DFT results

- BaAgSe2 in P4/mmm: r2SCAN+rVV10 interband ε2 (3 eV) 1.5, interband ε2 (5 eV) 4.4
- C12H12CdN10O2 in P2_1/c: r2SCAN+rVV10 elastic constant (C11) 53.1 GPa, elastic constant (C12) 20.5 GPa, elastic constant (C13) 21.8 GPa, elastic constant (C22) 31.7 GPa, elastic constant (C23) 21.6 GPa, elastic constant (C33) 39.1 GPa
- amorphous Hf–La–Si–O (25.4 at.% Hf, 5.8 at.% La, 3.1 at.% Si and 65.7 at.% O): r2SCAN+rVV10 (remark: a learned potential made the glass) electronic dielectric constant 4.11, static dielectric constant 19.1
- RuIrO4 in Cmmm: HSE lowest optical phonon at the zone centre (negative if imaginary) 210.9 cm⁻¹
- MnTi4Se8 in R-3m: r²SCAN volume 22.0 Å³ per atom
- Rh2CoSb in I4/mmm: r²SCAN volume 14.6 Å³ per atom
- Mg6In3Al in P-3m1: r²SCAN nearest neighbours (Mg–Al) 2.97 Å, nearest neighbours (Mg–In) 3.11 Å
- Ag2SiSe3 in Cmc21: r2SCAN and r2SCAN+rVV10 (remark: signs depend on the cell's orientation) ions' part of the Pockels coefficient (r51) 2.20 pm/V, ions' part of the Pockels coefficient (r13) 1.27 pm/V, ions' part of the Pockels coefficient (r33) -1.50 pm/V, ions' part of the Pockels coefficient (r23) 0.98 pm/V, ions' part of the Pockels coefficient (r42) 0.39 pm/V
- Pd8Ag in I4/mmm: GGA-PBEsol volume 14.8 Å³ per atom
- InRhBr6 in C2: sX-LDA calculated smallest direct gap 3.081 eV
- C30H16N4 in P-1: r2SCAN+rVV10 shifted to the HSE06 gap refractive index at 589 nm (at 48° from a) 4.50, refractive index at 589 nm (at 43° from a) 2.42, refractive index at 589 nm (at 33° from b) 2.15
- SnWO4 in Cmmm: HSE calculated least direct gap 1.34 eV [experimental value: SnWO4 (β, cubic, P213): band gap 2.6 eV]
- Cm6ZrO12 in R-3: r²SCAN nearest neighbours (Zr–O) 2.12 Å, nearest neighbours (Cm–O) 2.26 Å
- CuHgSI in Pna2_1: r2SCAN+rVV10 and r2SCAN largest shear thickness coupling k2 4.2 %, largest clamped film e31f 0.25 C/m², largest harvesting figure 0.52 GPa
- Sc4In2O9 in P-3c1: r²SCAN shear modulus 79.3 GPa, Young's modulus 208 GPa, Poisson ratio 0.31, density 5.08 g/cm³, hydrostatic bulk modulus 183 GPa, universal anisotropy index 0.10
- C12H16Cl2CuN4O8 in P-1: r2SCAN+rVV10 volume 9.4 Å³ per atom [experimental value: volume 9.97 Å³/atom (293 K, diffraction)]